Calculated properties

| Crystal | Space group | Case | experiment | Theory | Bulk modulus K [GPa] |
|---|---|---|---|---|---|
| SnZn2Mg8 | #12 | - | - | r2SCAN | 44 |
| Hf2ZrN4 | Pnma | - | - | r2SCAN | 216 |
| ordered Hf0.2Zr0.8Fe | #123 | - | - | r2SCAN | 129 |
| Ru10MnNb5B4 | #83 | - | - | r2SCAN | 275 |
| TaTi2Ge3 | #65 | - | - | PET-MAD-S 1.6 (machine-learned potential) | 130 |
| PtLa4PS2 | #10 | - | - | r2SCAN+rVV10 | 79 |
| lutetium tungstate | #15 | - | - | r2SCAN | 87 |
| PdMgO3 | #161 | - | - | r2SCAN | 187 |
| In3Pd | #63 | - | - | r2SCAN | 74 |
| zinc-blende ZnS | #216 | - | bulk modulus = 77.1 GPa (cubic) | AFQMC | 86 |
| In4AgNi | #123 | - | - | HSE06 | 67 |
| KLiThS3 | Cmcm | - | - | r2SCAN+rVV10 | 34 |
| Al4Ga3Ba2Si | #115 | - | - | r2SCAN | 57 |
| RuNiLaGe2 | #119 | - | - | r2SCAN | 117 |
| SnCd2Se4 | #121 | - | - | PET-OMat-S (machine-learned potential) | 23 |
| normal spinel magnesium aluminate | - | - | bulk modulus = 197 GPa (polycrystal, 294 K, impulse excitation) | vdW-DF-cx | 187 |
| C18H20CuN2O4 | P-1 | - | - | r2SCAN+rVV10 | 13 |
| Cu3Mn | #221 | - | - | r2SCAN | 136 |
| ZnBiO2Cl | #11 | - | - | r2SCAN | 41 |
| TlHF2 | #166 | - | - | HSE06 | 21 |
| NbCr2Ba3O9 | #164 | - | - | r2SCAN+U | 172 |
| Ga3MoTi2 | #65 | - | - | r2SCAN | 146 |
| TiHf2C2 | #12 | - | - | r2SCAN | 187 |
| ordered Cs0.5K2.5As | #156 | constrained to the CsK5P2 lattice | - | PET-OMAD-S (machine-learned potential) | 17 |
| Pd2Nb5Zr3 | #38 | - | - | PBEsol | 152 |
| Cu2CeSi2 | #139 | - | bulk modulus = 112 GPa (powder, synchrotron X-ray equation of state in a diamond-anvil cell) | rVV10 | 111 |
| Al2Ge3O9 | P321 | - | - | r2SCAN | 110 |
| Ga2BaTe4 | #89 | - | - | r2SCAN+rVV10 | 26 |
| Pd12Hf2TiSc | #139 | - | - | SevenNet-0 (machine-learned potential) | 160 |
| Ti4BeZn3Cs8O16 | #1 | - | - | r2SCAN | 57 |
| Ni4Ti3Sb4 | #121 | - | - | r2SCAN | 125 |
| SnIn3AgAu | #25 | - | - | PBEsol | 67 |